perovskite CrPuO3 | r2SCAN+U | average volume per atom 11.5 Å³ per atom
BaRhO6Br [P312, #149] | LAK | average volume per atom 14.9 Å³ per atom
InGa2SbAs4 [Pmm2, #25] | r²SCAN | average volume per atom 26.9 Å³ per atom
Pt2SeS3 [P-3m1] | r2SCAN+D3(BJ) | average volume per atom 19.3 Å³ per atom
YScTi4Co2 [Pm], 1 + 1 superlattice | PBEsol | average volume per atom 17.1 Å³ per atom
Sr2Au3GaAl4 [P-4m2] | r²SCAN | average volume per atom 21.1 Å³ per atom
Cs2PbO3 [Cmc21] | PET-OMat-S (machine-learned potential) | average volume per atom 23.7 Å³ per atom
Fr3MnCl5 [I4/mcm] | r2SCAN+U+rVV10 | average volume per atom 35.6 Å³ per atom
TaPtSi [P63mc, #186] | r²SCAN | average volume per atom 15.4 Å³ per atom
PrRu4P12 [Im-3, #204] | RPBE | average volume per atom 15.9 Å³ per atom
Zr2CoAs2 [P63/mmc, #194] | r²SCAN | average volume per atom 17.4 Å³ per atom
CrSnAsO6 [P42nm, #102] | r2SCAN+U | average volume per atom 10.3 Å³ per atom
AcRh(BO3)2 [R-3, #148] | r²SCAN | average volume per atom 11.8 Å³ per atom
YAu5 [F-43m, #216] | HSE06 | average volume per atom 19.5 Å³ per atom
PtIr2CuAl4 [P4mm, #99] | r2SCAN+D3(BJ) | average volume per atom 13.3 Å³ per atom
TaZn [Pnma, #62] | r²SCAN | average volume per atom 15.7 Å³ per atom
Ti6Rh2Mn3Co [I4mm] | PBEsol | average volume per atom 13.2 Å³ per atom
YMnFeSi2 [F222, #22], I-4m2 ordering | PET-OMat-S (machine-learned potential) | average volume per atom 15.3 Å³ per atom
SrMgAg2 [P63/mmc, #194] | r2SCAN+rVV10 | average volume per atom 25.5 Å³ per atom
Ti10Al3Sb3 [P-62m, #189] | r²SCAN | average volume per atom 17.8 Å³ per atom
Au2ZnSiS4 [Pmn21, #31] | PBEsol | average volume per atom 20.1 Å³ per atom
V4GaGe [P4/mmm, #123], (001) in-plane biaxial strain of +2% | HSE06 | average volume per atom 13.8 Å³ per atom
MnNiAl2 [P4/mmm, #123] | r²SCAN | average volume per atom 12.7 Å³ per atom
NiAsO3 [P1, #1] | HSE06 | average volume per atom 12.1 Å³ per atom
BiNi2GaO6 [R3, #146] | MACE-MPA-0 (machine-learned potential) | average volume per atom 11.2 Å³ per atom
cubic perovskite potassium cadmium fluoride | MS-B86bl | average volume per atom 18.1 Å³ per atom [experiment: KCdF3 (Pnma): volume = 16.13 Å³/atom (diffraction)]
Nb4VS8 [P63/mmc, #194] | r2SCAN+rVV10 | average volume per atom 17.9 Å³ per atom
Nb15Al3Sn2 [P42/m, #84] | r²SCAN | average volume per atom 17.9 Å³ per atom
CoPt3 [Cmmm, #65] | r²SCAN | average volume per atom 14.4 Å³ per atom [experiment: CoPt3 (Pm-3m): volume = 14.06 Å³/atom (diffraction)]
GaAl2P2Sb [Cm, #8] | HSE06 | average volume per atom 23.1 Å³ per atom
YTi2Rh3 [P4/mmm] | r²SCAN | average volume per atom 16.5 Å³ per atom
LaMgZnNbN4 [P31, #144] | r²SCAN | average volume per atom 14.2 Å³ per atom